Simulation summary

hexagonal Sc2Fe3Rh (space group P63/mmc) by r2SCAN + spin-orbit coupling → orbital contribution to the Sc magnetic moment with spins oriented along the c axis -0.006 μB, orbital contribution to the Sc magnetic moment with spins oriented along the a axis -0.004 μB
tetragonal AgCd2GaS4 (space group I-42m), Ag-site Sr by r2SCAN with HSE06 band edges → (1+/0) donor level above the valence band 2.07 eV, (1+/0) donor level below the conduction band 0.03 eV
orthorhombic Y5MgPd6 (space group Immm) by r²SCAN → average Bader charge of Y 1.66 e, average Bader charge of Mg 1.50 e, average Bader charge of Pd -1.63 e
WSSe (space group R3m), +0.5% biaxial strain in the (0001) plane by BEEF-vdW → calculated bandgap energy 1.25 eV [observed: WSSe (R3m): optical gap = 1.77 eV (film, 1 layer, 295 K, micro-photoluminescence peak)]
orthorhombic Pd5Cu6Zn (space group Immm) by r²SCAN → absorption cross section per unit volume of a small sphere in water from 400 to 700 nm 19 μm²/μm³, absorption cross section per unit volume of a small sphere in water from 700 to 1350 nm 5.1 μm²/μm³
monoclinic BaMn(PO4)ClF (space group P21/c) by r2SCAN+U → magnitude of the Cl quadrupole coupling constant 11.1 MHz, highest Cl NQR frequency 5.59 MHz, principal EFG component V_zz at the F site 3.19 ×10²¹ V/m², EFG asymmetry parameter η at the F site 0.28
rhombohedral Li2OsCl6 (space group R-3), free-standing 2D crystal, 2 layers by r2SCAN+rVV10 → total magnetic moment per atom 0.22 μB per atom
CdSe(10-10)–Ti interface by r²SCAN → interfacial energy γ -0.679 J/m2
Hg2SnSe4 (space group I-4) by r2SCAN+rVV10 and r2SCAN → largest squared electromechanical coupling factor for thickness-shear vibration 5.2 %, largest thin-film piezoelectric coefficient e_31,f 0.43 C m⁻², energy-harvesting figure of merit FOM_max 1.1 GPa
orthorhombic Ag2SiTe3 (space group Imm2) by r2SCAN+rVV10 → Re(ε) at 633 nm 11, imaginary part of the dielectric function at 633 nm 3.7
tetragonal TiAl3(112) on an orthorhombic LaBO3(100) substrate by r2SCAN+rVV10 (remark: this method failed a lab check: work of separation) → work of separation (WoS) 1.12 J/m2
cubic PbTiO3(110) on an orthorhombic Au2O3(110) substrate by r2SCAN+rVV10 → shortest distance across the interface 1.95 Å
orthorhombic Cu2SiS3 (space group Cmc21) by r2SCAN shifted to the HSE06 gap → static refractive index n(0) 2.66, high-frequency dielectric constant ε_∞ 7.07, real refractive index (589 nm) 2.87, long-wavelength birefringence 0.100, optical anisotropy Δn (589 nm) 0.164, energy at which direct absorption first reaches 1 per micrometre 2.80 eV
orthorhombic HfTiB3 (space group Cmcm) by r²SCAN → Fermi-level density of states 0.24 per eV per atom
orthorhombic SmNiGa4 (space group Cmcm) by GGA-PBEsol → K_0 97 GPa
Ge(001)–Au2Ga interface by r²SCAN → interfacial energy γ 0.50 J/m2
2H-MoSe2 (space group P63/mmc), Mo vacancy by r2SCAN+rVV10 with HSE06 band edges → (2−/3−) triple acceptor level above the valence band 1.22 eV, (2−/3−) triple acceptor level below the conduction band 0.17 eV
rhombohedral CsZn2ScBr8 (space group R-3) by r2SCAN+rVV10 → mean Bader atomic volume of cesium 38.8 Å^3, mean Bader atomic volume of zinc 13.8 Å^3, mean Bader atomic volume of scandium 10.4 Å^3, mean Bader atomic volume of bromine 35.9 Å^3
tetragonal Y2Pd2In (space group P4/mbm) by r²SCAN → unscreened Drude plasma frequency ħω_p 3.66 eV, minimum Drude plasma frequency over polarization directions 3.25 eV, lowest bulk plasmon energy 12.39 eV, −ε′/ε″ (633 nm) 0.16, solar absorptance at zero transmittance 41 %, visible transmittance T_vis at a film thickness of 10 nm 32 %
Ba2Ag2Br (space group R-3m) by r2SCAN+rVV10 → unscreened Drude plasma frequency ħω_p 3.21 eV, minimum Drude plasma frequency over polarization directions 2.13 eV, −ε′/ε″ (633 nm) 0.25, solar absorptance at zero transmittance 56 %, visible transmittance T_vis at a film thickness of 10 nm 51 %, spectral width of the hyperbolic regime 0.00 eV
hexagonal Ga(IO3)3 (space group P63), at 300 K by r²SCAN → cubic-to-harmonic force ratio in percent at classical thermal displacements 16, percentage share of four-phonon interactions in the scattering of heat-conducting phonons 9, coherence contribution to lattice thermal conductivity in percent 16
trigonal ordered InSe0.5S0.5 (space group P3m1), p-type conduction by r2SCAN + spin-orbit coupling (remark: The undoped crystal's own electrons and holes change the coefficient by 10 μV/K or more up to 10¹⁸ per cm³ at 900 K, and the second set's often at heavier doping and lower temperature too. Those values hang on the gap, and on giving electrons and holes the same relaxation time. r2SCAN usually makes a gap too narrow. HSE06 gives these bands a gap of 1.04 eV) → S (300 K, doping 1e+18 cm⁻³) 494 uV/K, S (300 K, doping 1e+19 cm⁻³) 300 uV/K, S (300 K, doping 1e+20 cm⁻³) 128 uV/K, S (300 K, doping 1e+21 cm⁻³) 34 uV/K
orthorhombic Ga3AlSb2As2 (space group Pmm2) by PET-MAD-S 1.6 (machine-learned potential) → lowest optical phonon frequency at Γ (imaginary shown as negative) 55.36 cm-1
Te2Se (space group P63mc), interstitial H by HSE → (1+/0) donor level above the valence band 0.80 eV, (1+/0) donor level below the conduction band 0.00 eV